Computed values

With r²SCAN shifted to the HSE06 gap + SOC, we obtain for Tl2AgPaTe4 in P2/m a theoretical blueshift of the absorption onset from the bandgap of 0.30 eV, an optical absorption edge at 10 μm⁻¹ (direct transitions only) of 1.59 eV, an absorption coefficient at 589 nm from direct transitions of 17 per μm and an ideal PCE at 0.5 μm absorber thickness (direct transitions only) of 17.0 %.

Calculations on Y6PtIn2 in P-62m with r²SCAN yield a bulk elastic modulus of 60 GPa.

With r²SCAN+D3(BJ), we obtain for C11H15CuCl2N2O2 in P1 (at 2 GPa) (remark: without LO-TO splitting) a highest-frequency Γ mode without LO–TO splitting of 3517 cm-1.

With r²SCAN, we obtain for PrRu2Ge2 in I4/mmm a real part of the relative permittivity at 633 nm of 4.4 and an imaginary dielectric function ε2(633 nm) of 17.

Calculations on the (110) surface of AgGaTe2 in I-42d with r²SCAN+rVV10 yield a valence band maximum below the vacuum level of 5.4 eV.

Measurements on Pb2Cu(OH)4Cl2 (P4mm) find a highest zone-centre phonon of 3525 cm⁻¹ (Raman microprobe at 633 nm). With r²SCAN+rVV10, we obtain for Pb2Cu(OH)4Cl2 in P4mm (remark: without LO-TO splitting) a highest-frequency Γ mode without LO–TO splitting of 3627 cm-1.

Calculations on Fe2CoGa4 in I4/mmm with r²SCAN yield a ρ_calc of 8.291 g/cm^3, an avg. NN distance rNN of 2.445 Å, a lattice parameter a of 5.631 Å, a c lattice constant of 5.680 Å and an average bond length from Ga to its 6 closest atoms of 2.445 Å.

Calculations on a neutral vacancy on the Fe sublattice in Ba3CaFe2O9 in P-3m1 (calculated in a cell of 30 atoms) with r²SCAN-L yield a net spin magnetic moment per cell of 1.981 Bohr magnetons and a maximum spin magnetic moment on a single atom of 2.238 Bohr magnetons.

Calculations on β-In0.5Ga1.5O3/β-Al1.25In0.5Ga0.25O3 on β-Al1.25In0.5Ga0.25O3(010) with a dielectric-dependent hybrid + SOC yield a CBO (β-Al1.25In0.5Ga0.25O3 relative to β-In0.5Ga1.5O3) of 0.915 eV, a theoretical bandgap of β-In0.5Ga1.5O3 of 4.454 eV and a theoretical bandgap of β-Al1.25In0.5Ga0.25O3 of 5.591 eV.

In experiments on GaV4S8 (F-43m), the saturation moment per atom is 0.062 μB. Calculations on GaV4S8 in F-43m with PBE+D3 yield a magnetic moment of 0.1 μ_B/atom.

Calculations on interstitial H in CuAlSnSe4 in I-4 (in the growth that favours it most) with r²SCAN+rVV10 with HSE06 band edges (remark: further charges may be stable) yield a defect formation energy of the +1 charge state for EF at the valence band edge of 0.66 eV, a defect formation energy of the 0 charge state for EF at the valence band edge of 1.94 eV and a defect formation energy of the -1 charge state for EF at the valence band edge of 3.04 eV.

Calculations on CuNb2Sb3 in P-4m2 (-1.5% uniaxial strain along [001]) with PET-MAD-S 1.6 (machine-learned potential) yield a lowest q = 0 optical phonon frequency ν_opt (minus sign if imaginary) of 89.15 cm-1.

With r²SCAN+rVV10 shifted to the HSE06 gap, we obtain for Tb5C2Br9 in P21/c (remark: 4f levels left out) a theoretical blueshift of the absorption onset from the bandgap of 0.45 eV, an optical absorption edge at 10 μm⁻¹ (direct transitions only) of 2.81 eV, an absorption coefficient at 589 nm from direct transitions of 0.39 per μm and an ideal PCE at 0.5 μm absorber thickness (direct transitions only) of 15.6 %.

Calculations on conduction electrons in HgZnTe2 in Pmn21 with r²SCAN + SOC (remark: The undoped crystal's own electrons and holes change the coefficient by 10 μV/K or more up to 10¹⁸ per cm³ at 900 K, and the second set's often at heavier doping and lower temperature too. Those values hang on the gap, and on giving electrons and holes the same relaxation time. r2SCAN usually makes a gap too narrow. HSE06 gives these bands a gap of 0.69 eV) yield a thermopower at 300 K for a doping level of 1e+19 cm⁻³ of -42 μV/K.

With MACE-MPA-0 (machine-learned potential), we obtain for MnRuNiGa in F-43m a ΔEf of -0.2 eV per atom.

With r²SCAN, we obtain for Ba6Ag16N in Im-3m a N_5d(EF) of Ba in states/(eV·Ba atom) of 0.37, a N_4d(EF) of Ag in states/(eV·Ag atom) of 0.029 and a N_2p(EF) of N in states/(eV·N atom) of 0.11.

With r²SCAN, we obtain for Y2SnN in R-3m a 2p orbital population per N atom (occupied states) of 4.1 and a normalized first moment of the occupied N 2p projected density of states about EF of -3.82 eV.

Calculations on NaIn2CrCl6 in P21/c with r²SCAN+U+rVV10 shifted to the HSE06 gap yield a long-wavelength refractive index of 2.03, an ε_inf of 4.13, an index of refraction n for 589 nm light of 2.11, a Δn (long-wavelength limit) of 0.008, a birefringence at 589 nm of 0.008 and an optical absorption edge at 1 μm⁻¹ (direct transitions only) of 2.82 eV.

With r²SCAN+rVV10 shifted to the HSE06 gap, we obtain for SbI3Br2Cl6 in P-1 a theoretical blueshift of the absorption onset from the bandgap of 0.10 eV, an optical absorption edge at 10 μm⁻¹ (direct transitions only) of 2.80 eV, an absorption coefficient at 589 nm from direct transitions of 0.00 per μm and an ideal PCE at 0.5 μm absorber thickness (direct transitions only) of 15.6 %.

Calculations on NiAu5In4 in C2/m with r²SCAN yield a wavelength of the reflectance dip of 500 nm and a reflectance at the dip minimum of 61 %.

Calculations on LiSi3BO8 in P1 (gap: HSE06, wavelength: 589, thickness: 500) with an independent-particle absorption spectrum (r²SCAN, shifted to HSE06's gap) yield a theoretical energy of the absorption threshold above the fundamental gap of 0.96 eV, an index of refraction n for 589 nm light of 1.55 and a birefringence at 589 nm of 0.008.

Calculations on the (1 0 1) face of Cu2MgSnTe4 in I-42m (terminated by a half-occupied layer of Mg, with Te beneath, from the bulk band edges) with HSE06 yield a valence band maximum below the vacuum level of 5.6 eV.

Calculations on GeSiC2 in R3m (at 10 GPa) with PET-OMAD-S+D3(BJ) (machine-learned potential) yield an average volume per atom of 11 Å3/atom.

Calculations on Nb5Mo in Cmmm with HSE06 yield an average volume per atom of 17 Å3/atom.

With PBEsol+DMFT, we obtain for CoRuNi16 in C2/m a largest persistent d-electron local moment in the paramagnet of 1.426 Bohr magnetons, an instantaneous d-shell moment (maximum over sites) of 1.791 Bohr magnetons and a quasiparticle mass renormalisation of 2.392.

Calculations on FeC2N2S2 in P-1 with r²SCAN+rVV10 (remark: doubtful) yield a bulk elastic modulus of 26 GPa.

With r²SCAN, we obtain for Ba3CdO4 in Amm2 a ΔEf of -2.3 eV per atom.

Calculations on Y2IrCu3Ga4 in P-4m2 with r²SCAN yield a reflectance at 450 nm of 48 %, a reflectance at 550 nm of 57 %, a reflectance at 633 nm of 62 % and a reflectance at 650 nm of 64 %.

Calculations on La2In3Si2 in C2/m with r²SCAN yield a 5p orbital population per In atom (occupied states) of 1.8, a normalized first moment of the occupied In 5p projected density of states about EF of -2.93 eV, a 3p orbital population per Si atom (occupied states) of 2.7 and a normalized first moment of the occupied Si 3p projected density of states about EF of -2.93 eV.

With SOGGA, we obtain for a Si dopant on an Al site (9-fold site) in CoAgAl3 in P3m1 (1 in every 27 substituted) an average DOS within approximately ±0.4 eV of the Fermi level of 0.297 states/eV per atom.

With HSE06, we obtain for a tetragonal CdZnTe2 (112) [zincblende (110)]/tetragonal ZnSnSb2 (110) junction, fit 2 (remark: not checked against measurements) a VBO (CdZnTe2 relative to ZnSnSb2) of -0.76 eV and a CBO (CdZnTe2 relative to ZnSnSb2) of 0.41 eV.

With vdW-DF2, we obtain for beta-TaNO (ε_biax = +2% in the (001) plane) an energy relative to the unstrained structure of 12.74 meV atom⁻¹ and an average of the two in-plane principal stresses (tension taken as positive) of 8.697 GPa.